Measured properties

- Sc2TeSe2O10 (P21/c, 60 atoms per cell, 298 K, diffraction): cell volume (experimental) 878.2 Å³
- ZrNi2 (C15, Fd-3m, 24 atoms per cell, X-ray diffraction): cell volume (experimental) 328.8 Å³
- Co2PClO4 (C2/c, 64 atoms per cell, diffraction): cell volume (experimental) 833.5 Å³
- MoS2 (1T, P-3m1, 3 atoms per cell, single crystal, single-crystal X-ray diffraction): cell volume (experimental) 52.39 Å³
- Gd3Fe5O12 (Ia-3d, 160 atoms per cell, diffraction): cell volume (experimental) 1939 Å³
- KUHSO7 (Pbca, 88 atoms per cell, 293 K, diffraction): cell volume (experimental) 1236 Å³
- Sb2Se3 (Pnma, 20 atoms per cell, powder X-ray diffraction): cell volume (experimental) 544.9 Å³
- H5C5IBrN (Pca21, Z = 4, 85 K, diffraction): cell volume (experimental) 756 Å³
- Pd2As (P-62m, 9 atoms per cell, X-ray diffraction): cell volume (experimental) 137.2 Å³
- NbI5 (P-1, Z = 2, diffraction): cell volume (experimental) 455.4 Å³
- ZnGeN2 (ordered orthorhombic, wurtzite-derived, Pna21, 16 atoms per cell, powder X-ray diffraction): cell volume (experimental) 182.9 Å³
- BeP2O6 (C2221, 72 atoms per cell, diffraction): cell volume (experimental) 873.3 Å³
- BaF2 (fluorite, Fm-3m, 12 atoms per cell, 298 K): cell volume (experimental) 237.9 Å³
- LuPS4 (P21/c, 24 atoms per cell, diffraction): cell volume (experimental) 550.8 Å³
- Tl4HgI6 (P4/mnc, 22 atoms per cell, diffraction): cell volume (experimental) 826.2 Å³
- ZnGa2O4 (spinel, Fd-3m, Z = 8, X-ray diffraction): cell volume (experimental) 578 Å³
- YMoB4 (Pbam, Z = 4, single crystal, single-crystal X-ray diffraction): cell volume (experimental) 253.6 Å³
- Ag4TeN2O6 (P213, 52 atoms per cell, diffraction): cell volume (experimental) 642.1 Å³
- GeNi3 (ordered Cu3Au type, Pm-3m, 4 atoms per cell): cell volume (experimental) 45.5 Å³
- KCrS2 (F5_1, R-3m, hexagonal axes, Z = 3): cell volume (experimental) 240.1 Å³
- Fe3O4 (Fd-3m, Z = 8, 293 K, diffraction): cell volume (experimental) 591.6 Å³
- Na2MoSeO6 (P213, 40 atoms per cell, diffraction): cell volume (experimental) 587.4 Å³
- AlH10C2N (P21/c, Z = 4, 150 K, diffraction): cell volume (experimental) 547.3 Å³
- MgY (Pm-3m, 2 atoms per cell, experiment quoted from Pearson's Handbook): cell volume (experimental) 54.7 Å³